r2SCAN meta-GGA run on Ag4LiCl5 (I4/m) finished: average volume per atom = 20.6 Å³/atom
r2SCAN meta-GGA run on Sc6C2NSe3 (C2/m) finished: average volume per atom = 16.0 Å³/atom
r2SCAN meta-GGA run on Nb2Ca4O9 (P1) finished: average volume per atom = 12.8 Å³/atom
r2SCAN meta-GGA run on Y2AgGa3 (P63/mmc) finished: average volume per atom = 20.8 Å³/atom
DFT (PBEsol) run on MgHfFe2Si2H2 (P4mm) finished: average volume per atom = 11.3 Å³/atom
HISS+SOC run on GaY4As5 (Imm2) finished: average volume per atom = 31.3 Å³/atom
r2SCAN meta-GGA run on Ga2Al5As4Bi3 (R3m) finished: average volume per atom = 26.6 Å³/atom
SevenNet-l3i5 (machine-learned potential) run on ordered In0.5Al0.5P0.75As0.25 (P-4m2) finished: average volume per atom = 24.3 Å³/atom
r2SCAN meta-GGA run on TiSi0.75B0.25 (Pnma), chemically disordered alloy finished: average volume per atom = 13.7 Å³/atom
DFT (PBEsol) run on In2Ga4NP4As (P1) finished: average volume per atom = 20.3 Å³/atom
HSE06 hybrid DFT run on Rb2GdScO4 (P2/c) finished: average volume per atom = 16.2 Å³/atom
r2SCAN meta-GGA run on CaLi2Br4 (C2/m) finished: average volume per atom = 28.7 Å³/atom
PET-MAD-S 1.6 (machine-learned potential) run on Mo6RuAlC4 (P-6m2) finished: average volume per atom = 12.1 Å³/atom
DFT (PBE) run on langasite-type catangasite finished: average volume per atom = 12.8 Å³/atom; vs measured: volume = 12.34 Å³/atom (293 K, diffraction)
r2SCAN meta-GGA run on Ga3YCe (Cmcm) finished: average volume per atom = 23.3 Å³/atom
DFT (PBEsol) run on Ti5Al11 (P4mm) finished: average volume per atom = 15.5 Å³/atom